With r²SCAN+U, we obtain for Cs3 O8 P2 Pu1 [C2/m, monoclinic] a formation energy of -2.78 eV/atom.
Calculations on Gd3 O24 Y13 [P1, triclinic] with r²SCAN and HSE06 yield a static dielectric constant of 12.8.
Calculations on spinel MgCr2O4 with PBE+U yield a spin contribution to the Cr magnetic moment of 2.47 μB. In experiments on it, the ordered moment is 2.2 μB (spinel, for Cr).
Calculations on Cs1 O8 Sc1 Te3 [P-1, triclinic] with r²SCAN yield a Te 5p orbital occupancy per atom of 1.9, an occupied Te 5p band centre relative to the VBM of -3.96 eV, an O 2p orbital occupancy per atom of 5.0 and an occupied O 2p band centre relative to the VBM of -2.28 eV.
Calculations on Ga8 Ir2 Mn1 [C2/m, monoclinic] with r²SCAN yield a shortest Mn–Ga bond length of 2.34 Å and a shortest Ir–Ga bond length of 2.45 Å.
Calculations on interstitial Al in ScAlO3 perovskite [Pnma] (in the growth that favours it most) with r²SCAN with HSE06 band edges (remark: further charges may be stable) yield a ΔEf(q = +3) with the Fermi energy at the VBM of -6.65 eV, a ΔEf(q = +2) with the Fermi energy at the VBM of -1.93 eV and a ΔEf(q = +1) with the Fermi energy at the VBM of 3.71 eV.
With r²SCAN, we obtain for MoRh3/H-terminated diamond(100) a specific interfacial energy of 2.79 J/m^2.
With r²SCAN, we obtain for Co1 Mn1 P2 [P21/m, monoclinic] a shortest Mn–P bond length of 2.22 Å and a shortest Co–P bond length of 2.23 Å.
With r²SCAN + spin-orbit coupling, we obtain for conduction electrons in Ba2 In1 S5 Y1 [Cmc21, orthorhombic] a peak relaxation-time-normalized power factor at 300 K with S at least 100 μV K⁻¹ in absolute value of 2.7 ×10¹⁰ W/(m K² s) and a peak relaxation-time-normalized power factor at 600 K with S at least 100 μV K⁻¹ in absolute value of 10 ×10¹⁰ W/(m K² s).
With r²SCAN, we obtain for a disordered solid solution of Hf0.733Sm0.267N [Fm-3m, cubic] a mixing enthalpy ΔH_mix of 25.7 meV/atom, a mixing enthalpy interaction parameter of 0.263 eV per shared site, a density of 12.18 g/cm3 and an excess volume relative to Vegard's law of -0.7 %.
Calculations on S vacancy in spinel Y2MgS4 [Fd-3m] (in the growth that favours it most) with r²SCAN with HSE06 band edges (remark: further charges may be stable) yield a defect formation energy E^f for a mid-gap Fermi level of 0.15 eV.
Calculations on Ga vacancy in Lu5GaS9 [P-1] (in the growth that favours it most) with r²SCAN with HSE06 band edges (remark: further charges may be stable) yield a defect formation energy E^f for a mid-gap Fermi level of 2.49 eV.
With a model fitted to full electron-phonon transport (PBEsol, on bands fitted to HSE06's), we obtain for wurtzite BeO [P63mc, hexagonal] a maximum n-type power factor (direction-averaged, from a model fitted to full matrix elements) of 28 μW/(cm K²).
With r²SCAN shifted to the HSE06 gap + spin-orbit coupling, we obtain for Sr3Sc2Bi4 [C2/m] a refractive index at 589 nm for light polarized at 50° to a of 3.27, a principal refractive index at 589 nm (axis inclined 16° to c) of 3.75 and a refractive index n along [010] at λ = 589 nm of 3.56.
With PET-OMat-S (machine-learned potential), we obtain for V2RhNi [P4/mmm] a volume per atom of 12.9 Å3/atom.
Calculations on pyrochlore Tb2Ti2O7 with HSE (remark: 4f levels left out) yield a calculated energy band gap of 4.54 eV.
Calculations on a F_S center in F4 La2 S2 Sr1 [I4/mmm, tetragonal] with r²SCAN with HSE06 band edges (remark: further charges may be stable) yield a transition level ε(+1/0) measured from the VBM of 2.70 eV and a transition level ε(+1/0) measured down from the CBM of 0.04 eV.
Calculations on LiYPdGe [F-43m] with WC yield a me* of 0.37 m_0.
With HSE, we obtain for Ga1 Ni6 Ta1 [P-6m2, hexagonal] a calculated energy band gap of 0.00 eV.
Calculations on F1 Ga1 Mo1 O4 [P4/nmm, tetragonal] (external pressure of 4 GPa) with evGW@r²SCAN yield a calculated minimum direct energy gap of 6.597 eV.
Calculations on H4 Pd1 Rb2 [P42/mnm, tetragonal] with r²SCAN yield a Froehlich coupling parameter of the electron polaron of 5.05, an electron polaron binding energy of 127 meV and an effective LO phonon energy ħω_LO of 23 meV.
Calculations on Bi2 Ge1 Te4 [R-3m, rhombohedral] (keeping the SnBi2Te4 lattice) with r²SCAN+rVV10 (remark: without LO-TO splitting) yield a highest Γ-point phonon frequency of 146 1/cm. Experimentally, unstrained Bi2 Ge1 Te4 (R-3m) has a highest zone-centre phonon of 152 cm⁻¹ (single crystal, 300 K, Raman scattering).
With r²SCAN+rVV10, we obtain for Al1 Cl5 Cu1 [C2/c, monoclinic] a ΔE_hull of 89 meV/atom, an atomisation energy per atom of 3.38 eV/atom and a density of 2.61 g/cm3.
Calculations on amorphous Si0.6Mg0.4O1.6 with r²SCAN (remark: a learned potential made the glass) yield a static dielectric constant of 6.133.